DFT results

When Rh$_2$O$_3$ [Pbcn, #60] is calculated with DFT-r2SCAN, the cell length a is 7.265 Å, the b lattice parameter is 5.183 Å, the lattice parameter c is 5.389 Å, the density is 8.308 g/cm³, the mean nearest-neighbour (NN) spacing is 2.003 Å and the minimum interatomic distance is 1.988 Å. When Rh2O3 (Pbcn) is measured, a = 7.243, b = 5.169, c = 5.381 Å (diffraction, on the paper's own axes) and the density is 8.35 g/cm³ (high-pressure orthorhombic, X-ray density).